Simulation summary

r2SCAN run on NiCm6Si2S14 in P3 finished: Si–S nearest-neighbor distance = 2.09 angstrom, Ni–S nearest-neighbor distance = 2.51 angstrom, minimum Cm–S interatomic distance = 2.76 angstrom
spin-polarised G0W0 from HSE06 run on Cu2Cd3O5 in Immm finished: energy of the lowest unoccupied d state relative to the CBM (G0W0 on HSE06) = 1.79 eV
HSE06 run on V3Ir5 in Amm2 finished: Debye temperature derived from elastic moduli = 438.5 K
PBEsol run on VCo3 in Pm-3m, Zn on the vanadium site, 1 in 8 finished: N(E) within ~0.4 eV of EF = 1.173 states/eV per atom
AK13 run on HgPbS2 in P-4m2 finished: calculated bandgap = 1.4 eV
r2SCAN+DMFT at 600 K with a fixed double counting run on SrCa2Fe6As6 in C2/m finished: magnetic-ion contribution to the states at the poorer edge of the DMFT gap (0 if there is no gap or a wide band sets it) = 0.00 %
r2SCAN + SOC run on ordered In1.5Ga0.5F3 in Fmmm, mobile electrons finished: thermoelectric power at 300 K and a carrier density of 1e+18 cm⁻³ = -526 μV K⁻¹, thermoelectric power at 300 K and a carrier density of 1e+19 cm⁻³ = -330 μV K⁻¹, thermoelectric power at 300 K and a carrier density of 1e+20 cm⁻³ = -159 μV K⁻¹, thermoelectric power at 300 K and a carrier density of 1e+21 cm⁻³ = -47 μV K⁻¹
r2SCAN run on cubic strontium magnesium tungstate finished: E_above_hull = 6 meV/atom, cohesive energy (E_coh) = 6.04 eV/atom, mass per unit volume = 6.43 g/cc, formation energy per atom including spin-orbit coupling = -3.008 eV/atom
PBEsol run on BeZn3Se4 in Pm, +1.6% biaxial strain in the (010) plane finished: softest optical mode frequency at q = 0 (negative if unstable) = 55.83 cm⁻¹, mean high-frequency relative permittivity = 6.965, directionally averaged long-wavelength refractive index = 2.639
r2SCAN run on BaCa in Pmma finished: plasma frequency ωp = 1.55 eV, vF,rms = 2.62 ×10⁵ m/s, ρλ = 60.8 ×10⁻¹⁶ Ω m², lowest plasma frequency ωp = 1.09 eV, ħω_p (max) = 2.04 eV, ρλ along the most favorable axis = 38.3 ×10⁻¹⁶ Ω m²
r2SCAN run on Sr3Ir2O7 in P2/c finished: shear modulus G = 53.3 GPa, Young's modulus = 143 GPa, Poisson's ratio (μ) = 0.34, mass per unit volume = 7.94 g/cc, modulus of hydrostatic compression = 153 GPa, elastic anisotropy index Aᵁ = 1.2 [experiment: Sr3Ir2O7 (I4/mmm): bulk modulus = 157 GPa (298 K, synchrotron powder XRD in diamond anvil cell)]
HSE06 run on Hg3CdS4 in I-42m, Cd vacancy (remark: further charges may be stable) finished: transition level ε(0/4+) measured from the VBM = 0.59 eV, transition level ε(0/4+) measured down from the CBM = 0.23 eV, transition level ε(2−/0) measured from the VBM = 0.79 eV, transition level ε(2−/0) measured down from the CBM = 0.03 eV
the RPA on formation and cohesion (on r2SCAN's orbitals) run on zuktamrurite (iron diphosphide) finished: ACFDT-RPA formation energy = -0.50 eV/atom, RPA atomization energy per atom = 4.14 eV/atom [experiment: formation enthalpy = -46 kcal/mol, or -0.665 eV/atom (298 K)]
r2SCAN run on TbPdSb in P63/mmc finished: Sb NQCC (absolute value) = 94.3 MHz, highest Sb NQR frequency = 28.3 MHz
r2SCAN+U run on MnTiTaO6 in P42nm finished: CBM effective mass = 15.00 m_e
r2SCAN run on Ba2Pd5Sn4 in Fmmm finished: imaginary part of the interband dielectric function at 3 eV = 9.2, imaginary part of the interband dielectric function at 5 eV = 6.8